Calculated properties

MgO (Fm-3m) | PBEsol | calculated direct band gap 4.673 eV [observed: band gap 7.77 eV (rocksalt, 300 K)]
PbCaF<sub>6</sub> (#225) | GW (G₀W₀@PBE) | calculated direct band gap 7.009 eV
ZnSiN<sub>2</sub> (#160), under biaxial strain of +4.5% in the (11-20) plane | HSE06@PBE | calculated direct band gap 1.617 eV
zinc-blende BN | PBE | calculated direct band gap 8.735 eV [observed: BN (hexagonal layered, P63/mmc): smallest direct gap 6.36 eV (film, 300 K, photocurrent excitation spectroscopy)]
ScBaGeH (#187) | r²SCAN0 (remark: doubtful) | calculated direct band gap 1.533 eV
SrMg2N2 (P-3m1), +1.6% biaxial strain in the (0001) plane | LDA | calculated direct band gap 1.919 eV
Sc2InN3 (I4/mmm), +0.75% biaxial strain in the (001) plane | PBE0 | calculated direct band gap 2.348 eV
MgHgSeTe (#25) | PBE0 | calculated direct band gap 1.896 eV
matlockite-type BaFCl | HSEsol | calculated direct band gap 6.668 eV
SbCuS2 (P3m1) | HSE06 | calculated direct band gap 0.932 eV [observed: SbCuS2 (phase not stated): smallest direct gap 1.69 eV (4 K, optical absorption)]
InGaS2, sheet, two layers, turned 180°, S over S | HSE06 | calculated direct band gap 2.632 eV
Ga<sub>2</sub>TeSe, atomically thin sheet, bilayer, 180° twist, Se on top of Ga | GLLB-SC | calculated direct band gap 1.646 eV
GaNbC2 (No. 186), constrained to the GaVC2 lattice | PBE (remark: doubtful: the gap is so narrow that the bands may be crossed or inverted) | calculated direct band gap 0.435 eV
Pb<sub>2</sub>SSe (#115) | HSEsol | calculated direct band gap 1.323 eV [observed: PbS0.5Se0.5 (alloy, Fm-3m): band gap 0.33 eV (300 K)]
WSSe (#8), under biaxial strain of +0.8% in the (100) plane | LDA | calculated direct band gap 1.425 eV [observed: WSSe (alloy, P63/mmc): optical gap 1.77 eV (1 layer, micro-photoluminescence peak)]
zinc-blende CdSe (#216), at a pressure of 4 GPa | LDA | calculated direct band gap 0.507 eV [observed: CdSe (sphalerite, F-43m) at ambient pressure: band gap 1.7 eV (300 K, direct)]
ZB GaAs, under biaxial strain of -4.5% in the (001) plane | HSE06@PBE | calculated direct band gap 1.444 eV [observed: unstrained GaAs (F-43m): band gap 1.42 eV (300 K, bulk)]
beta-AlGaO<sub>3</sub>, uniaxially strained by -0.8% along [100] | PBE | calculated direct band gap 3.672 eV [observed: AlGaO3 (alloy, R-3c): band gap 6.45 eV (film, XPS energy-loss onset)]
rhombohedral TiBaO<sub>3</sub>, uniaxially strained by -3% along [0001] | GW (G₀W₀@PBE) | calculated direct band gap 3.599 eV [observed: unstrained TiBaO3 (tetragonal, P4mm): smallest direct gap 3.05 eV (single crystal, 298 K, from k^2 extrapolation, optical absorption edge)]
fluorite-type SrCl<sub>2</sub>, uniaxially strained by -4.5% along [111] | HSE06@PBE | calculated direct band gap 6.853 eV [observed: unstrained SrCl2 (Fm-3m): band gap 7.5 eV (Cl K and L2)]
Be<sub>2</sub>MgN<sub>2</sub> (#164), uniaxially strained by -0.5% along [0001] | LDA | calculated direct band gap 5.173 eV
ScGaN2 (R-3m) | GW (G₀W₀@PBE) | calculated direct band gap 4.020 eV
Ge<sub>2</sub>ZrTiO<sub>8</sub> (#3), under biaxial strain of -1.5% in the (001) plane | PBE | calculated direct band gap 2.639 eV
ferroselite (FeSe<sub>2</sub>) | PBE | calculated direct band gap 0.974 eV